DFT results

[r²SCAN, harmonic, at constant volume] Pa3Ir3Sb4 (space group I-43d), element: Sb: harmonic heat capacity at 298 K by r2SCAN = 242 J/(mol K)
[a learned potential, harmonic, on a structure that the potential relaxed and DFT didn't] LaRhO3 (space group Pnma): ratio of the lowest phonon gap's upper edge to its lower (1 if there is no gap) by a learned potential = 1.03, zero-point energy by a learned potential = 63.1 meV per atom, vibrational entropy at 298 K by a learned potential = 101.5 J/(mol K)
[GGA-PBEsol] L12 AlCu3: mean linear thermal expansion coefficient at 300 K = 14.56 10⁻⁶/K, mean Grüneisen parameter at 300 K = 2.029, heat capacity at constant pressure at 300 K = 95.96 J/(mol K), entropy at 298.15 K = 121.96 J/(mol K) [experiment: AlCu3 (phase not stated): heat capacity = 97.24 J/(mol K) (290 to 373 K, mean over 17-100 C)]
[PET-OMat, harmonic (on a structure that the potential relaxed and DFT didn't)] Cs2CoO3 (space group C2/m): ratio of the lowest phonon gap's upper edge to its lower (1 if there is no gap) by a learned potential = 1.21, zero-point energy by a learned potential = 39.8 meV per atom, vibrational entropy at 298 K by a learned potential = 220.2 J/(mol K), harmonic heat capacity at 298 K by a learned potential = 131.4 J/(mol K)
[GGA-PBEsol] rock-salt PbTe: mean linear thermal expansion coefficient at 300 K = 18.07 10⁻⁶/K, mean Grüneisen parameter at 300 K = 1.995, heat capacity at constant pressure at 300 K = 50.96 J/(mol K), entropy at 298.15 K = 108.48 J/(mol K) [experiment: linear thermal expansion coefficient = 19.8 10⁻⁶/K (300 K), Grüneisen parameter = 2.03 (rocksalt, temperature-independent value, diffraction), heat capacity = 50.5 J/(mol K) (298 K), standard entropy = 110 J/(mol K) (298.15 K, evaluated compilation)]
[GGA-PBEsol] AlB2-type TiB2 (space group P6/mmm), at 2.5 GPa: entropy at 298.15 K = 26.646 J/(mol K) [experiment: TiB2 (hexagonal, P6/mmm) at ambient pressure: standard entropy = 28.5 J/(mol K) (298 K)]
[r²SCAN, harmonic] Mg4P2Te (space group Fd-3m): ratio of the lowest phonon gap's upper edge to its lower (1 if there is no gap) by r2SCAN = 1.06, zero-point energy by r2SCAN = 40.5 meV per atom, vibrational entropy at 298 K by r2SCAN = 198.8 J/(mol K)
[a learned potential, harmonic, on a structure that the potential relaxed and DFT didn't] MoTeO6 (space group R-3): ratio of the lowest phonon gap's upper edge to its lower (1 if there is no gap) by a learned potential = 1.04, zero-point energy by a learned potential = 75.9 meV per atom, vibrational entropy at 298 K by a learned potential = 134.4 J/(mol K)
[a learned potential, harmonic, at constant volume, on a structure that the potential relaxed and DFT didn't] Tl3CuSn2S6 (space group P63): harmonic heat capacity at 298 K by a learned potential = 281 J/(mol K)
[GGA-PBEsol] MoW2 (space group I4/mmm): entropy at 298.15 K = 94.05 J/(mol K)
[a learned potential, harmonic, at constant volume, on a structure that the potential relaxed and DFT didn't] BiB3S6 (space group P21/c): harmonic heat capacity at 298 K by a learned potential = 187 J/(mol K)
[GGA-PBEsol] Mg3CdTe4 (space group P-43m): mean linear thermal expansion coefficient at 300 K = 3.953 10⁻⁶/K, mean Grüneisen parameter at 300 K = 0.381, heat capacity at constant pressure at 300 K = 189.76 J/(mol K), entropy at 298.15 K = 328.16 J/(mol K)
[PBEsol+DMFT at 600 K] YFeI (space group P-3m1), double counting: following, kelvin: 600: magnetic ions' share of the states at the poorer edge of the gap by DMFT, taken as 0 if there is no gap or a wide band sets it = 0.0 %, electronic heat capacity coefficient by DMFT = 14.1 mJ/(mol K²)
[GGA-PBEsol] Pt (space group Fm-3m): mean linear thermal expansion coefficient at 300 K = 8.251 10⁻⁶/K, mean Grüneisen parameter at 300 K = 2.571, heat capacity at constant pressure at 300 K = 25.78 J/(mol K), entropy at 298.15 K = 40.67 J/(mol K) [experiment: linear thermal expansion coefficient = 9 10⁻⁶/K (at STP), Grüneisen parameter = 2.6, heat capacity = 25.4 J/(mol K) (300 K), standard entropy = 41.84 J/(mol K) (298 K)]
[PET-OMAD, harmonic, on a structure that the potential relaxed and DFT didn't] PdAuPb2 (space group P-3m1): ratio of the lowest phonon gap's upper edge to its lower (1 if there is no gap) by a learned potential = 1.12, zero-point energy by a learned potential = 15.2 meV per atom, vibrational entropy at 298 K by a learned potential = 205.2 J/(mol K)
[r²SCAN+rVV10, quasi-harmonic to first order, at constant pressure, with the electrons' part, if any] NaAgTe (space group P4/nmm): heat capacity at constant pressure at 300 K by r2SCAN = 77.4 J/(mol K)
[PBEsol, harmonic, at constant volume] VCr2B2 (space group P42/mnm): harmonic heat capacity at 298 K by PBEsol = 89.0 J/(mol K)
[PBEsol, quasi-harmonic to first order, at constant pressure] Cs2NaGaF6 (space group Fm-3m): heat capacity at constant pressure at 300 K by PBEsol = 237 J/(mol K)
[GGA-PBEsol] CsI (space group Fm-3m): mean linear thermal expansion coefficient at 300 K = 40.59 10⁻⁶/K, mean Grüneisen parameter at 300 K = 1.659, heat capacity at constant pressure at 300 K = 52.64 J/(mol K), entropy at 298.15 K = 126.20 J/(mol K) [experiment: CsI (CsCl type, Pm-3m): Grüneisen parameter = 1.94 (286 K, from expansion, bulk modulus and heat capacity, ultrasonic pulse); CsI (Pm-3m): linear thermal expansion coefficient = 48.6 10⁻⁶/K (traces of 0.01% Na, 0.05% Rb), heat capacity = 52.2 J/(mol K), standard entropy = 123.1 J/(mol K) (298.15 K, evaluated compilation)]
[GGA-PBEsol] Be (space group P63/mmc), at 1.5 GPa: lowest optical phonon at the zone centre (negative if imaginary) = 472.5 cm⁻¹, mean linear thermal expansion coefficient at 300 K = 9.535 10⁻⁶/K, thermal expansion coefficient across the c axis at 300 K = 10.50 10⁻⁶/K, thermal expansion coefficient along the c axis at 300 K = 7.598 10⁻⁶/K, mean Grüneisen parameter at 300 K = 1.125, heat capacity at constant pressure at 300 K = 15.48 J/(mol K) [experiment: Be (P63/mmc) at ambient pressure: linear thermal expansion coefficient = 11 10⁻⁶/K (along c, 291 to 593 K, X-ray diffraction), Grüneisen parameter = 1.18 (from cV/beta extrapolated to 0 K), heat capacity = 16.4 J/(mol K) (grade I-70A); Be (α, hcp, P63/mmc) at ambient pressure: linear thermal expansion coefficient = 12 10⁻⁶/K (in the basal plane, 293 K); Be (α, hexagonal, P63/mmc) at ambient pressure: linear thermal expansion coefficient = 11.6 10⁻⁶/K]
[GGA-PBEsol] B2 Mo0.5W0.5 (MoW) (space group Pm-3m): mean linear thermal expansion coefficient at 300 K = 4.698 10⁻⁶/K, mean Grüneisen parameter at 300 K = 1.693, heat capacity at constant pressure at 300 K = 47.72 J/(mol K), entropy at 298.15 K = 61.10 J/(mol K)
[PET-OMAD-S (machine-learned potential)] WAs2 (space group C2/m): lowest optical phonon at the zone centre (negative if imaginary) = 114.7 cm⁻¹, mean linear thermal expansion coefficient at 300 K = 7.267 10⁻⁶/K, mean Grüneisen parameter at 300 K = 1.369, heat capacity at constant pressure at 300 K = 70.92 J/(mol K), entropy at 298.15 K = 95.58 J/(mol K)
[r²SCAN, harmonic, at constant volume] YMg2In (space group P4/mmm): harmonic heat capacity at 298 K by r2SCAN = 95.2 J/(mol K)
[GGA-PBEsol] ZrNbC2 (space group P4/mmm): mean linear thermal expansion coefficient at 300 K = 5.874 10⁻⁶/K, mean Grüneisen parameter at 300 K = 1.845, heat capacity at constant pressure at 300 K = 75.84 J/(mol K), entropy at 298.15 K = 67.88 J/(mol K)
[r²SCAN, quasi-harmonic to first order, at constant pressure, with the electrons' part, if any] NdTbO3 (space group P3m1): heat capacity at constant pressure at 300 K by r2SCAN = 105.5 J/(mol K)
[PBEsol, harmonic] UAsS (space group P4/nmm): ratio of the lowest phonon gap's upper edge to its lower (1 if there is no gap) by PBEsol = 1.28, zero-point energy by PBEsol = 33.2 meV per atom, vibrational entropy at 298 K by PBEsol = 97.2 J/(mol K), harmonic heat capacity at 298 K by PBEsol = 69.6 J/(mol K) [experiment: standard entropy = 114.5 J/(mol K) (298.15 K, calorimetry), heat capacity = 80.9 J/(mol K) (298 K)]
[PBEsol, quasi-harmonic to first order, at constant pressure, with the electrons' part, if any] Mg2Ir5SiB2 (space group P4/mbm): heat capacity at constant pressure at 300 K by PBEsol = 218 J/(mol K)
[GGA-PBEsol] Ta2AlB6 (space group R-3m): mean linear thermal expansion coefficient at 300 K = 6.812 10⁻⁶/K, mean Grüneisen parameter at 300 K = 1.780, heat capacity at constant pressure at 300 K = 147.42 J/(mol K), entropy at 298.15 K = 130.23 J/(mol K)
[PET-OMAD-S (machine-learned potential)] Na5Mg (space group P-62m): mean linear thermal expansion coefficient at 300 K = 47.06 10⁻⁶/K, mean Grüneisen parameter at 300 K = 1.169, heat capacity at constant pressure at 300 K = 153.72 J/(mol K), entropy at 298.15 K = 267.06 J/(mol K)
[PBEsol, harmonic, at constant volume] CuNiCr2O6 (space group R3): harmonic heat capacity at 298 K by PBEsol = 194 J/(mol K)
[GGA-PBEsol] SrNi2Ge2 (space group I4/mmm): lowest optical phonon at the zone centre (negative if imaginary) = 71.53 cm⁻¹, mean linear thermal expansion coefficient at 300 K = 18.43 10⁻⁶/K, mean Grüneisen parameter at 300 K = 1.908, heat capacity at constant pressure at 300 K = 124.15 J/(mol K), entropy at 298.15 K = 181.95 J/(mol K)
[GGA-PBEsol] NaH (space group Fm-3m) (remark: doubtful): mean linear thermal expansion coefficient at 300 K = 34.97 10⁻⁶/K, mean Grüneisen parameter at 300 K = 1.228, heat capacity at constant pressure at 300 K = 35.58 J/(mol K), entropy at 298.15 K = 37.96 J/(mol K) [experiment: linear thermal expansion coefficient = 64 10⁻⁶/K (295 K, quoted from Handbook of Physical Quantities), heat capacity = 36.4 J/(mol K) (298.15 K, evaluated compilation), standard entropy = 40 J/(mol K) (298.15 K, evaluated compilation)]